Calculated properties

TiVS2 (space group P-31m) by r2SCAN-L -> electronic DOS in a window of about ±0.4 eV centered on the Fermi energy 0.787 states/eV per atom
CuZn5 (space group R32) by HISS (remark: without LO-TO splitting) -> maximum zone-center phonon frequency (no LO-TO splitting) 224 cm⁻¹
NaAl(CO3)(OH)2 (space group Imma), p-type transport by HSE06 with spin–orbit coupling (remark: The holes are so heavy that they may hop rather than move in bands, which the calculation assumes) -> Seebeck coefficient (1e+18 cm⁻³ doping, 300 K) 761 μV K⁻¹, Seebeck coefficient (1e+19 cm⁻³ doping, 300 K) 563 μV K⁻¹, Seebeck coefficient (1e+20 cm⁻³ doping, 300 K) 365 μV K⁻¹, Seebeck coefficient (1e+21 cm⁻³ doping, 300 K) 170 μV K⁻¹
MoN2 (space group Fd-3m) by mBEEF -> calculated energy band gap 0.35 eV
Y6BiTe7I7 (space group R32) by r2SCAN+D4 -> interlayer sliding barrier 0.15 meV/Å², interlayer slip barrier (harder-to-shear interface if there are two) 0.80 meV/Å²
SrPd3P2 (space group C2/m) by DFT (r2SCAN) -> ρλ figure of merit along the worst transport axis 26.6 ×10⁻¹⁶ Ω m²
PdPt2Si4 (space group R-3m) by PBEsol+DMFT -> maximum dynamically screened moment of a d shell in the paramagnetic state 0.013 μB, maximum equal-time d-shell moment 0.771 μB, quasi-particle mass in units of the bare band mass 1.004
Sr2PdAg3Zn4 (space group P-4m2) by DFT (r2SCAN) -> ΔHf -0.29 eV per atom
HgIn2GeAs4 (space group I-42m) by r2SCAN+rVV10 -> ΔHf -0.17 eV per atom
UCo2Si2 (space group I4/mmm) by DFT (r2SCAN) -> calculated energy band gap 0.00 eV
Sr2CaO3 (space group P-3m1), (21-32) surface plane, Sr2CaO3 termination above Sr2CaO3 by DFT (r2SCAN) -> surface energy 1.01 J m-2
monoclinic ZrO2 by r2SCAN with independent particles and G0W0's gap, at long wavelengths -> static birefringence Δn (IPA) 0.078, long-wavelength refractive index (IPA) 2.09; vs lab value: size of the birefringence 0.07 (baddeleyite, greatest minus least index), refractive index 2.15 (monoclinic)
hexagonal ZnSe by DFT (r2SCAN) -> V/N 22.7 Å³ per atom; vs lab value: volume 22.39 Å³/atom (diffraction)
Au3Hf in contact with a-ZrO2 by DFT (r2SCAN) (remark: a learned potential made the glass; this method failed a lab check: effective work function on HfO₂) -> WF_eff 4.08 eV
MgGa2GeN4 (space group Pmm2) by DFT-LDA -> ΔHf -0.73 eV per atom
Sc2RuPtGa4 (space group Amm2) by DFT (r2SCAN) -> unscreened Drude plasma energy 4.08 eV, minimum principal-axis bare plasma energy ħω_p,min 3.36 eV, position of the lowest plasmon resonance 14.75 eV, plasmonic figure of merit −ε′/ε″ at 633 nm 0.09, solar energy absorption of an opaque layer 42 %, visible light transmittance of a 10 nm film 27 %